DFT results

ordered Ba3Mo0.5W0.5O6 (#148) by mBEEF (remark: doubtful) => direction-averaged hole mass m_h (harmonic mean) 4.438 mₑ
ordered In0.5Ga0.5S0.25Se0.75 (#6) by r2SCAN+D3(BJ) => direction-averaged hole mass m_h (harmonic mean) 0.315 mₑ
ordered Ba0.2Ca0.8Te0.6Se0.4 (#8) by AK13 => direction-averaged hole mass m_h (harmonic mean) 0.583 mₑ
CdHg2Zn2S5 (R3m) by r2SCAN meta-GGA => direction-averaged hole mass m_h (harmonic mean) 0.304 mₑ
ordered In0.375Al0.625P0.125As0.875 (#160) by DFT (PBEsol) => direction-averaged hole mass m_h (harmonic mean) 0.179 mₑ
Y2Si2O7 (P43212) by DFT (PBEsol) => direction-averaged hole mass m_h (harmonic mean) 3.514 mₑ, VRH shear modulus G 68.01 GPa, Young's modulus (Voigt–Reuss–Hill average) 178.0 GPa, c11 283.7 GPa, c12 100.2 GPa, c13 79.88 GPa [expt.: Y2Si2O7 (C2/m): shear modulus 65 GPa; Y2Si2O7 (beta (type C), C2/m): Young's modulus 188 GPa (ceramic, 300 K, nanoindentation)]
mercury(II) molybdate (#88) by vdW-DF => direction-averaged hole mass m_h (harmonic mean) 2.413 mₑ
Mg3Zn3S2Te4 (#156) by DFT (PBEsol) => direction-averaged hole mass m_h (harmonic mean) 0.313 mₑ, VRH shear modulus G 15.99 GPa, Young's modulus (Voigt–Reuss–Hill average) 43.08 GPa, c11 70.40 GPa, c12 36.01 GPa